Simulation summary

- GeRe2O6 in Pbcn: r2SCAN meta-GGA net magnetic moment 0.0 μB per atom
- LiBaH3 in Pm-3m: r2SCAN meta-GGA isochoric specific heat at 298 K 0.482 J/(g K)
- Ca$_2$PtSn$_2$ in C2/m: r2SCAN meta-GGA wavelength (dip in reflectance) 520 nm, reflectance (dip in reflectance) 41 %
- Mg$_3$Se$_2$S in Cc: r2SCAN meta-GGA net magnetic moment 0.0 μB per atom
- Pd$_4$CuAgSn$_2$ in P4/nmm: TPSS (remark: doubtful: it includes the strain energy of another functional's geometry) formation energy -0.4 eV per atom
- YScO$_2$(O$_2$) in Cm: r2SCAN meta-GGA strongest Raman line 921 cm-1, strongest Raman line percent of area 45, strongest Raman line efficiency 430 ×10⁻⁹ per cm per sr, total Raman efficiency 960 ×10⁻⁹ per cm per sr, mean electronic permittivity 4.19
- Na$_2$Mn(SeO$_4$)$_2$·2H$_2$O in P2$_1$/c: HSE06 hybrid DFT sizes of the largest moments within atomic spheres (Mn) 4.28 μB
- AgPdF$_5$ in Immm: r2SCAN meta-GGA theoretical band gap 0.0 eV
- MgSn2Br6 in C2/m: r2SCAN with spin–orbit coupling r2SCAN gap with the coupling 2.81 eV
- K$_3$NpF$_8$ in I4/mmm: r2SCAN meta-GGA site moments (Np) 1.79 μB
- BaBe2MnF8 in C2/m: r2SCAN+U shifted to the HSE06 gap onset of direct absorption at 1 per μm 7.62 eV, theoretical onset above band gap 1.78 eV, onset of direct absorption at 10 per μm 9.69 eV, direct absorption at 589 nm 0.00 per μm, efficiency of an ideal solar cell 0.5 μm thick by direct absorption 0.0 %
- Ca$_2$RuIr$_3$Ge$_4$ in P-4m2: r2SCAN meta-GGA absorption of a small sphere in water (400 to 700 nm) 20 μm²/μm³, absorption of a small sphere in water (700 to 1350 nm) 5.8 μm²/μm³
- Zr$_{15}$Co$_{13}$Bi$_{15}$ in R3m: r2SCAN meta-GGA formation energy -0.4 eV per atom
- Sr$_2$AuZn$_4$Ge$_3$ in P-4m2: r2SCAN meta-GGA mean Bader basin volume (Sr) 18.8 Å³, mean Bader basin volume (Au) 25.6 Å³, mean Bader basin volume (Zn) 16.4 Å³, mean Bader basin volume (Ge) 24.4 Å³
- Ge2B2O5 in P1, at 600 K: r2SCAN meta-GGA frequency below which heat is carried (50%) 41 cm-1, frequency below which heat is carried (90%) 162 cm-1
- HfO2 in Pbcn: r2SCAN meta-GGA bulk over shear modulus 2.31, longitudinal sound speed 5.63 km/s, transverse sound speed 2.95 km/s, mean sound speed 3.30 km/s, Debye temperature 426 K, minimum lattice thermal conductivity 1.2 W/(m K) [lab value: HfO2 (P21/c): Debye temperature = 484 K (polycrystal, from elastic constants, from sonic-resonance elastic moduli)]
- La$_4$S$_2$TeSeH$_4$ in C2/m, -1.5% (010) biaxial strain: DFT (PBEsol) energy relative to the unstrained cell 4.321 meV/atom, mean in-plane stress, positive in tension -2.503 GPa
- Sr$_2$Zn$_2$Ga in C2/c: r2SCAN meta-GGA width of hyperbolic range 0.00 eV, mean interband ε2 from 800 to 2500 nm 44
- LiMg$_3$Ti$_2$B$_{12}$ in P6mm, compare: mixture: RPBE against the same mixture relaxed again energy in RPBE above the mixture of its competing phases 51 meV per atom
- KSrHgSb in F-43m: HLE16 theoretical band gap 1.5 eV
- Ni$_3$Pt$_4$B$_2$ in C2/m: r2SCAN meta-GGA formation energy -0.1 eV per atom
- Pd7Se2 in P21/c: r2SCAN meta-GGA density 10.54 g/cm³, energy above competing phases 17 meV/atom, cohesive energy 3.92 eV/atom, states at Fermi level 0.47 per eV per atom
- TiNb6Al in R-3m: isotropic Eliashberg theory in r2SCAN superconducting temperature by isotropic Eliashberg theory in r2SCAN 10.9 K
- Zr3Ge2SiN8 in Imm2, neutral N vacancy (next to 1 Ge and 3 Zr), 28-atom cell: HSE06 hybrid DFT theoretical widest gap near the Fermi level 0.207 eV, theoretical gap between filled and empty levels 0.000 eV
- Li$_5$MgSbTe$_2$ in P-3m1: r2SCAN+rVV10 volume 23 Å³ per atom
- CaHg$_3$Br$_8$ in R-3m: r2SCAN+rVV10 theoretical least direct gap 1.99 eV, theoretical band gap with spin-orbit coupling 1.89 eV
- Pd$_2$Si$_5$GeP$_4$ in P1, uniaxial strain ε = -4.5% along [010]: SCAN theoretical smallest direct gap 1.090 eV
- NdZnPO in R-3m: r2SCAN with spin–orbit coupling undoped Seebeck coefficient (900 K) 96 μV/K
- KCoAu$_3$(CN)$_6$ in P312: r2SCAN and HSE06 largest harvesting figure 0.44 GPa
- SrCuGaGe2 in I-4m2: r2SCAN meta-GGA interband ε2 (0.5 eV) 74, interband ε2 (0.75 eV) 29, interband ε2 (1 eV) 20, interband ε2 (1.25 eV) 18, interband ε2 (1.5 eV) 19, interband ε2 (2 eV) 23
- trigonal dilithium hexafluorozirconate: r2SCAN+rVV10 lattice constant a 4.921 Å, lattice constant c 4.624 Å [lab value: a = 4.973, c = 4.658 Å (diffraction)]
- Sr2Au3Ga in Pmm2, Si substituting for Ga, 1 in 4: r2SCAN+SOC density of states within about 0.4 eV of the Fermi level 0.473 states/eV per atom